DFT results

triclinic C10H9ClO3 [P-1, no. 2]
functional: r2SCAN+rVV10
V/N: 9.6 Å³ per atom
expt.: volume 10.16 Å³/atom (173 K, diffraction)

tetragonal Sr2AgCuO4 (strontium silver copper oxide) [P4/mmm, no. 123], holes in the valence band
functional: r2SCAN with spin–orbit coupling
remark: The undoped crystal's own electrons and holes change the coefficient by 10 μV/K or more up to 10²¹ per cm³ at 300 K, up to 10²¹ at 600 K and up to 10²¹ at 900 K, and the second set's often at heavier doping and lower temperature too. Those values hang on the overlap, and on giving electrons and holes the same relaxation time. r2SCAN can close a real gap. HSE06 gives these bands no gap
600 K Seebeck coefficient when doped to 1e+18 carriers per cubic centimeter: 13 μV/K
600 K Seebeck coefficient when doped to 1e+19 carriers per cubic centimeter: 13 μV/K
600 K Seebeck coefficient when doped to 1e+20 carriers per cubic centimeter: 13 μV/K
600 K Seebeck coefficient when doped to 1e+21 carriers per cubic centimeter: 10 μV/K

LaCoGaN [P4/nmm]
functional: r2SCAN with spin–orbit coupling
cobalt orbital moment m_orb for S ∥ c: 0.029 μB

monoclinic Tl2U2SnSe6 (thallium uranium tin selenide) [C2/m, no. 12]
functional: r2SCAN+rVV10
average atomic basin volume of thallium from Bader analysis: 32.1 Å^3
average atomic basin volume of uranium from Bader analysis: 21.1 Å^3
average atomic basin volume of tin from Bader analysis: 23.9 Å^3
average atomic basin volume of selenium from Bader analysis: 34.9 Å^3